Calculated properties

Task: estimate the r2SCAN result for triclinic bismuth niobate.
Answer: position of the strongest Raman peak 686 cm-1, percent of the area under the Raman spectrum due to the strongest band 15, absolute Raman efficiency of the dominant peak 940 ×10⁻⁹ per cm per sr, total Raman scattering efficiency 6400 ×10⁻⁹ per cm per sr and average electronic dielectric constant 5.74

Q: What does r2SCAN give for germanium phosphide in Fm-3m?
A: The volume is 17.1 Å³/atom.
In the lab, GeP (C2/m) shows a volume of 20.75 Å³/atom (90 K, diffraction).

Q: What does r2SCAN+rVV10 give for Ag2SbTe2Se in Cmc21?
A: The silver electric field gradient (Vzz) is 5.38 ×10²¹ V/m², the Ag-site field-gradient asymmetry parameter is 0.70, the antimony electric field gradient (Vzz) is -15.6 ×10²¹ V/m², the Sb-site field-gradient asymmetry parameter is 0.06, the unsigned quadrupole coupling constant (QCC) of Sb is 205 MHz and the Sb NQR frequency ν_NQR (highest line) is 61.4 MHz.

Q: What does r2SCAN+rVV10 give for non-crystalline Si0.55B0.45O0.71N0.71 (remark: a learned potential made the glass; the cells have voids)?
A: The harmonic heat capacity at 500 K is 1.07 J g⁻¹ K⁻¹ and the harmonic heat capacity at 600 K is 1.16 J g⁻¹ K⁻¹.